Computed values

formula	symmetry	system	method	remark	result	lab value
monoclinic Co1 Cr1 Li2 O4	P2/m, No. 10	-	r2SCAN+U	-	net magnetic moment μ 0.0 μB per atom	-
triclinic C₉H₁₄Br₅Cu₂N	P1̄, No. 2	-	HSE06 hybrid DFT	-	computed lowest direct bandgap 1.99 eV	-
tetragonal Ge2 Pt7 Sc1	I4/mmm, No. 139	-	r2SCAN with the coupling to phonons	-	Sommerfeld constant γ from r2SCAN 7.28 mJ/(mol K²)	-
tetragonal As1 Cr1 Ni6	P4/mmm, No. 123	-	MACE-MPA-0 (machine-learned potential)	-	lowest optical phonon frequency at Γ (imaginary shown as negative) 108.3 cm-1	-
trigonal Mg3 O11 Ta6	P3̄m1, No. 164	(011̄1) surface, outermost layer Mg, subsurface Ta, from the bulk band edges	HSE06 hybrid DFT	-	surface ionization energy 2.6 eV	-
Tl2OsI2Br4	C2/m	-	HSE06 hybrid DFT	-	computed lowest direct bandgap 1.24 eV	-
tetragonal Cu1 O1	P4₂/mmc, No. 131	-	r2SCAN meta-GGA	-	cell volume per atom 11 Å^3/atom	Cu1 O1 (C2/c): volume = 10.11 Å³/atom (diffraction)
orthorhombic In1 Mg2 N4 P1	Pmn2₁, No. 31	(010) surface, outermost layer Mg₂N₂, subsurface PN	r2SCAN meta-GGA	-	occupied surface-state level above the bulk VBM 0.36 eV; unoccupied surface-state depth (Ec − Ess) 0.10 eV; azimuthally averaged tensile surface stress -0.4 N/m	-
tetragonal Ru4 Ti5 W1	P4/mmm, No. 123	-	HSE06 hybrid DFT	doubtful: it includes the strain energy of another functional's geometry	formation enthalpy -0.8 eV atom⁻¹	-
trigonal As1 O6 Sb1 Sr1	P3̄1m, No. 162	-	OFR2	-	average electron effective mass 0.50 m0	-
cubic F24 P8 Pt1 Tc1	P4̄3m, No. 215	-	r2SCAN meta-GGA	-	computed band gap 1.5 eV	-
monoclinic Bi2 Te6 Ti1 Tl3	C2/m, No. 12	-	r2SCAN+rVV10	-	⟨q_Bader⟩(Tl) 0.46 e; ⟨q_Bader⟩(Bi) 0.81 e; ⟨q_Bader⟩(Ti) 1.45 e; ⟨q_Bader⟩(Te) -0.74 e	-